r²SCAN predicts that ScPd<sub>6</sub>Tl (space group P4/mmm, No. 123) has a plasma energy of 3.82 eV, a root-mean-square Fermi velocity of 3.99 ×10⁵ m/s, a ρλ of 16.6 ×10⁻¹⁶ Ω m², a minimum plasma frequency of 3.75 eV, a maximum plasma frequency of 3.95 eV and a best-axis ρλ of 15.8 ×10⁻¹⁶ Ω m².
r2SCAN + SOC gives LaSe<sub>2</sub> (space group P4/nmm, No. 129) (remark: The undoped crystal's own electrons and holes change the coefficient by 10 μV/K or more up to 10²⁰ per cm³ at 300 K, up to 10²¹ at 600 K and up to 10²¹ at 900 K, and the second set's often at heavier doping and lower temperature too. Those values hang on the overlap, and on giving electrons and holes the same relaxation time. r2SCAN can close a real gap) an undoped Seebeck coefficient at 300 K of 1 μV/K and an undoped Seebeck coefficient at 600 K of 2 μV/K.
HSE06 + SOC predicts that electrons in Mg2SeS (space group I-42d) has a Seebeck coefficient S at T = 600 K and doping concentration 1e+18 cm⁻³ of -398 μV/K, a Seebeck coefficient S at T = 600 K and doping concentration 1e+19 cm⁻³ of -208 μV/K and a Seebeck coefficient S at T = 600 K and doping concentration 1e+20 cm⁻³ of -71 μV/K.
r2SCAN+U gives FeCr<sub>2</sub>O<sub>4</sub> (space group I4<sub>1</sub>/amd, No. 141) a modulus of elasticity in shear of 71.6 GPa, a modulus of elasticity of 191 GPa, a Poisson coefficient of 0.34, a D<sub>calc</sub> of 5.02 g cm⁻³, an incompressibility K of 193 GPa and a universal anisotropy index A^U of 0.66. As measured, FeCr2O4 (chromite, Fd-3m) has a bulk modulus of 197 GPa. As measured, FeCr2O4 (chromite, spinel, Fd-3m) has a shear modulus of 104.9 GPa (single crystal, 298 K). As measured, FeCr2O4 (spinel, Fd-3m) has a density of 4.97 g/cm³.
GGA-PBEsol gives SrCaNBr (space group R3m, No. 160) (remark: doubtful) a directional harmonic mean hole mass ⟨1/m<sub>h</sub>*⟩⁻¹ of 2.317 m_0.
r²SCAN predicts that BaPd<sub>2</sub>In (space group P6<sub>3</sub>/mmc, No. 194) has a L* value of 74, a CIE 1976 a* coordinate of 2, a colour coordinate b* of 4 and a CIELAB chroma C* of 5.
r2SCAN+U, of the electrons alone, at long wavelengths gives V<sub>2</sub>Mo<sub>2</sub>O<sub>11</sub> (space group P1, No. 1) a linear birefringence of 0.346 and a RI of 2.225.
r2SCAN+rVV10 with HSE06 band edges predicts that an Al<sub>Mg</sub> center in ordered Mg<sub>0.75</sub>Zn<sub>0.25</sub>Se (space group P-43m, No. 215) has a charge-state transition level (0/1+) referenced to the VBM of 3.20 eV and a charge-state transition level (0/1+) under the CBM of 0.05 eV.
SCAN+rVV10 gives AuNbF6 (space group Fm-3m) an electron effective mass of 0.82 m_0.
r2SCAN+rVV10 gives P6/mmm YSi2(11-20) on P63/mmc MoTe2(0001) (remark: this method failed a lab check: work of separation) a W<sub>sep</sub> of 0.45 J/m².
r2SCAN + SOC gives Ta<sub>2</sub>VB<sub>6</sub> (space group P6/mmm, No. 191) a m<sub>orb</sub>(Ta) for M ∥ a of -0.002 μ_B, a m<sub>orb</sub>(V) for M ∥ a of 0.008 μ_B and a μ<sub>orb</sub> of Ta (spins ∥ c) of -0.002 μ_B.
r2SCAN+SOC predicts that W2Ru5 (space group R-3m) (+1.2% biaxial strain in the (0001) plane) has a calculated band gap of 0.0 eV.
r²SCAN gives YRuIn (space group P21/m) a DOS at E<sub>F</sub> of 0.61 per eV per atom.
r2SCAN+rVV10 predicts that amorphous silicon zirconium oxynitride (Zr/(Si+Zr) = 0.11, N/(N+O) = 0.4) (remark: a learned potential made the glass) has a specific heat capacity in the harmonic approximation at 500 K of 0.867 J g⁻¹ K⁻¹ and a specific heat capacity in the harmonic approximation at 600 K of 0.925 J g⁻¹ K⁻¹.
r²SCAN predicts that YFeB<sub>4</sub> (space group Pbam, No. 55) has an incompressibility of 195 GPa.
HSE predicts that Sb on Sn's site next to Ta on Sn's site in rutile SnO2 (space group P42/mnm) (remark: at or just beyond a band edge in HSE06) has a charge-state transition level (0/2+) referenced to the VBM of 2.99 eV and a charge-state transition level (0/2+) under the CBM of -0.15 eV.
optB86b-vdW gives Be4Si2O7(OH)2 (space group Cmc21) a volume of 9 Å3/atom. As measured, it has a volume of 8.94 Å³/atom (diffraction).
r2SCAN+U shifted to the HSE06 gap predicts that Sr2CoMoO6 (space group C2/m, monoclinic) has a refractive index at 589 nm for light polarized at 22° to a of 2.47, an index of refraction at 589 nm along a principal axis tilted 14° from b of 2.48 and a 589 nm refractive index for polarization 20° off the c-axis of 2.49.
HSE06 + SOC gives In0.875Al0.125As0.8125Sb0.1875/In0.8125Ga0.1875As on GaSb(001) an E<sub>c</sub>(second layer) - E<sub>c</sub>(first layer) of -0.171 eV, an E<sub>v</sub>(first layer) - E<sub>v</sub>(second layer) of 0.031 eV, a calculated E<sub>g</sub>(first layer) of 0.362 eV and a calculated E<sub>g</sub>(second layer) of 0.221 eV.
r²SCAN predicts that SrTl<sub>3</sub> (space group Pm-3m, No. 221) has a stiffness matrix element C<sub>11</sub> of 48.4 GPa, a stiffness matrix element C<sub>12</sub> of 25.5 GPa and a stiffness matrix element C<sub>44</sub> of 18.7 GPa.
r²SCAN predicts that La<sub>2</sub>YFeSn (space group P4/mmm, No. 123) has a heat of formation of -0.3 eV per atom.
r2SCAN + SOC predicts that electrons in CaZn2P2 (space group P-3m1) (remark: The undoped crystal's own electrons and holes change the coefficient by 10 μV/K or more up to 10¹⁸ per cm³ at 900 K, and the second set's often at heavier doping and lower temperature too. Those values hang on the gap, and on giving electrons and holes the same relaxation time. r2SCAN usually makes a gap too narrow. HSE06 gives these bands a gap of 1.51 eV) has a Seebeck coefficient S at T = 600 K and doping concentration 1e+18 cm⁻³ of -615 μV/K, a Seebeck coefficient S at T = 600 K and doping concentration 1e+19 cm⁻³ of -418 μV/K, a Seebeck coefficient S at T = 600 K and doping concentration 1e+20 cm⁻³ of -227 μV/K and a Seebeck coefficient S at T = 600 K and doping concentration 1e+21 cm⁻³ of -83 μV/K.
r²SCAN gives SrLa<sub>2</sub>In<sub>3</sub> (space group P4/mmm, No. 123) a volume of 32 Å3/atom.
r2SCAN+rVV10 predicts that BaMg2ZnSe4 (space group Cmcm) has an electric field gradient V<sub>zz</sub> at Ba of 0.31 ×10²¹ V/m², a Ba quadrupolar asymmetry parameter η<sub>Q</sub> of 0.49, a modulus of the barium nuclear quadrupole coupling e²Qq/h of 1.76 MHz, a highest-frequency Ba NQR line of 0.914 MHz, an electric field gradient V<sub>zz</sub> at Mg of 0.80 ×10²¹ V/m² and a Mg quadrupolar asymmetry parameter η<sub>Q</sub> of 0.22.
GGA-PBEsol gives a (100) slab of CaPtSiGe<sub>2</sub> (space group I4mm, No. 107) (4.4 Å thin film) a work function φ of 4.4 eV.
DFT-LDA gives a (010) slab of In<sub>3</sub>NAsSb (space group Cm, No. 8) (6.1 Å thin film) a surface ionization energy of 5.0 eV.
r²SCAN gives B<sub>2</sub>AsP (space group P-4m2, No. 115) an electron effective mass of 0.37 m_0.
r²SCAN gives a (100) slab of Rb<sub>2</sub>NiAs<sub>2</sub> (space group Cmcm, No. 63) (spin-paired calculation) (remark: perhaps lowered by a distortion) an E<sub>surf</sub> of 0.3 J/m².
HSE06+BSE predicts that Ba<sub>2</sub>CN<sub>2</sub>BrI (space group Cm, No. 8) has a binding energy of the lowest Q = 0 exciton of 1.177 eV, an E<sub>X</sub> (lowest bright state) of 4.420 eV and a 589 nm refractive index with excitonic contributions included of 2.033.
HSE gives MgB<sub>2</sub>GeO<sub>6</sub> (space group R-3, No. 148) ([1-100]–[0001] shear strain: +3%) an average nearest-neighbor distance ⟨d<sub>NN</sub>⟩ of 1.496 Å, a shortest bond length from O to its first coordination sphere of 1.374 Å and a longest center-to-vertex distance in the O coordination polyhedron of 1.375 Å.
r2SCAN+rVV10 gives ordered Sr<sub>1.5</sub>Ca<sub>0.5</sub>Ni (space group C2/m, No. 12) a DOS at E<sub>F</sub> of 0.54 per eV per atom.
r²SCAN predicts that Ca<sub>5</sub>Zr<sub>3</sub>F<sub>22</sub> (space group P2<sub>1</sub>2<sub>1</sub>2, No. 18) has a stiffness matrix element C<sub>44</sub> of 67.3 GPa, a stiffness matrix element C<sub>55</sub> of 32.7 GPa and a stiffness matrix element C<sub>66</sub> of 41.0 GPa.